First-principles data

[HSE06] Al₅Cu₃ [Cmm2] (remark: doubtful: it includes the strain energy of another functional's geometry): formation energy = -0.07 eV per atom
[r2SCAN] CdPbAg₂O₄ [C2/m]: formation energy = -0.78 eV per atom
[HSE06] WMgSe₄ [P2/c]: formation energy = -0.45 eV per atom
[r2SCAN] GdRb₃F₆ [C2]: formation energy = -3.50 eV per atom
[r2SCAN] Cr₂AgK₃O₈ [P3̄m1]: formation energy = -1.91 eV per atom
[r2SCAN] Pt₅Co [Cmmm]: formation energy = -0.11 eV per atom
[RPA@r2SCAN] PtZrSi [P6₃mc]: formation energy = -1.05 eV per atom
[r2SCAN0] VHoO₄ [I4₁/amd]: formation energy = -3.36 eV per atom
[HSE06] TaAlO₄ [Pbcn]: formation energy = -3.04 eV per atom
[r2SCAN] GaPt₄Ca₂Si₃ [P4̄m2]: formation energy = -1.01 eV per atom
[PBEsol] Ga₄B₃As₇ [R3]: formation energy = -0.08 eV per atom
[r2SCAN] SnRuU [P6̄2m]: formation energy = -0.41 eV per atom
[r2SCAN+rVV10] HgCsI₂F [P2₁/m]: formation energy = -1.37 eV per atom
[r2SCAN] Cr₂HgSe₄ [Fd3̄m]: formation energy = -0.71 eV per atom
[MACE-MPA-0+D3(BJ) (machine-learned potential)] CuAuAl2S4 [I-4]: formation energy = -0.76 eV per atom
[PET-MAD-S 1.6 (machine-learned potential)] CuZnPtHf [I4̄m2]: formation energy = -0.55 eV per atom
[PBEsol] Ge₄SSeTe₂ [C2/m]: formation energy = -0.15 eV per atom
[r2SCAN] Cd₃Tb [Cmcm]: formation energy = -0.34 eV per atom
[r2SCAN] L12 Pt₃Sc [Pm3̄m]: formation energy = -1.12 eV per atom; vs measured: formation enthalpy = -380 kJ/mol
[r2SCAN] HgCuF₇ [C2/c]: formation energy = -1.24 eV per atom
[HSE06] Mo₃TaSe₈ [Pm], 2D sheet, 1 ML (remark: doubtful: it includes the strain energy of another functional's geometry): formation energy = -0.78 eV per atom
[PET-OMATPES (a learned potential that was trained on r2SCAN), at its own relaxed structure and not DFT's] D022 Ni₃V [I4/mmm]: formation energy = -0.22 eV per atom
[r2SCAN+rVV10] Rb2NaMgCl5 [Cmc21]: formation energy = -2.20 eV per atom
[r2SCAN+rVV10] Ag₂RhBa₈ [C2/m]: formation energy = -0.14 eV per atom